Simulation summary

With r²SCAN+rVV10, we obtain for Ga2Te3 (space group No. 8) a gallium 4s density of states at the Fermi energy per eV per gallium atom of 0.052, a gallium 4p density of states at the Fermi energy per eV per gallium atom of 0.066, a tellurium 5s density of states at the Fermi energy per eV per tellurium atom of 0.003 and a tellurium 5p density of states at the Fermi energy per eV per tellurium atom of 0.31.

With r²SCAN+rVV10, we obtain for KMgIrCl6 (space group No. 163) (at 300 K) a 50% thermal conductivity accumulation frequency at 100 nm grain size of 39 1/cm and a 90% thermal conductivity accumulation frequency at 100 nm grain size of 108 1/cm.

With DFT-r2SCAN, we obtain for BaBr2F8 (space group No. 82) an effective mass of electrons of 7.30 m_e.

Calculations on LaYAgAu (space group No. 38) with DFT-r2SCAN yield a R(450 nm) of 41 %, a R(550 nm) of 56 %, a R(633 nm) of 63 % and a R(650 nm) of 64 %.

Calculations on Zr5Mn4Ir (space group P4/mmm) with DFT-r2SCAN yield an elastic modulus c11 of 169 GPa, an elastic modulus c12 of 51.0 GPa, an elastic modulus c13 of 79.0 GPa, an elastic modulus c33 of 120 GPa, an elastic modulus c44 of 67.3 GPa and an elastic modulus c66 of 45.0 GPa.

Calculations on YZn11 (space group No. 141) with DFT-r2SCAN yield an interband ε_2 at 3 eV of 20 and an interband ε_2 at 5 eV of 4.7.

Calculations on C7H6AgF3N2O2 (space group P-1) with r²SCAN+rVV10 yield a principal EFG component V_zz at the Ag site of -11.7 ×10²¹ V/m² and an Ag-site field-gradient asymmetry parameter of 0.75.

With DFT-r2SCAN, we obtain for Mg3Ga (space group P63/mmc) a heat of formation of -0.1 eV/atom.

Calculations on tetragonal Ti4O5 (001) with a cubic ScPt3 (100) overlayer with r²SCAN+rVV10 yield an ideal work of separation of 3.18 J/m2, a shortest interatomic distance across the interface of 2.47 Å and a contact potential difference V_CPD of 3.20 eV.

Calculations on cubic CsF (100) with a cubic TiN (100) overlayer with r²SCAN+rVV10 (remark: this method failed a lab check: work of separation) yield an ideal work of separation of 0.511 J/m2.

Calculations on Ba8RhAu3 (space group No. 21) with DFT-r2SCAN yield a heat of formation of -0.5 eV/atom.

With DFT (LDA), we obtain for ScGaZnO4 (space group No. 160) a theoretical direct band gap of 2.525 eV.

With DFT-r2SCAN, we obtain for NiIrSi4 (space group No. 41) a H adsorption energy (r2SCAN) of -0.61 eV.

Calculations on the (11-20) InVSe2 surface (space group No. 187) (9.8 Å film) with DFT (LDA) (remark: doubtful: it includes the strain energy of another functional's geometry) yield an E_surf of 0.9 J/m2.

With optB88-vdW, we obtain for the (1 1 0) Sc5CN4 surface (space group No. 87) (10.1 Å film) (remark: doubtful: it includes the strain energy of another functional's geometry) an E_surf of 2.1 J/m2.

With DFT-HSE06, we obtain for a Be–Cl defect pair (Be_Si–Cl_C) in 4H-SiC an E_bind (positive if bound) for Be_Si^{2-} + Cl_C^{3+} → (Be_Si–Cl_C)^{+} of 4.51 eV, an E_bind (positive if bound) for Be_Si^{2-} + Cl_C^{2+} → (Be_Si–Cl_C)^{0} of 3.72 eV and an E_bind (positive if bound) for Be_Si^{2-} + Cl_C^{+} → (Be_Si–Cl_C)^{-} of 3.06 eV.

Calculations on rock-salt CaS (space group Fm-3m) with PBE0 (remark: without LO-TO splitting) yield a top zone-centre optical mode of 226 1/cm. As measured, it has a highest zone-centre phonon of 229 cm⁻¹ (single crystal, infrared reflection).

With DFT-HSE06, we obtain for Zr2MnS4 (space group Fd-3m) (spins alternating (001) planes) a density of states within about 0.4 eV of the Fermi energy of 0.363 states/eV per atom and a largest single-site spin moment (m_max) of 4.274 Bohr magnetons.

With AM05, we obtain for neutral interstitial La (La_i) in LaYGa2Al2 (space group No. 164) (24-atom cell) a density of states within about 0.4 eV of the Fermi energy of 0.439 states/eV per atom.

Calculations on C2BiO3 (space group C2/m) (-0.8% biaxial strain in the (100) plane) with MACE-MPA-0+D3(BJ) (machine-learned potential) yield a lowest Γ-point phonon frequency excluding acoustic modes (imaginary reported as negative) of 50.11 1/cm.

With DFT-r2SCAN, we obtain for Pb3Ga10GeO20 (space group No. 12) a first-order pressure coefficient of the electronic gap of -15.0 meV/GPa, a theoretical band gap volume deformation potential of 1.66 eV, a theoretical hydrostatic deformation potential of the lowest direct gap (dE/d ln V) of 1.41 eV and an inverse volume compressibility of 111 GPa.

Calculations on Li3ZnGa (space group No. 11) with DFT-r2SCAN yield a λ_dip (reflectance) of 600 nm and a reflectivity at the dip wavelength of 41 %.

With r²SCAN+rVV10, we obtain for RbPmSe2 (space group No. 166) a heat of formation of -2.0 eV/atom.

With DFT-r2SCAN, we obtain for Ba8Ca3 (space group C2/m) a B_0 of 10 GPa.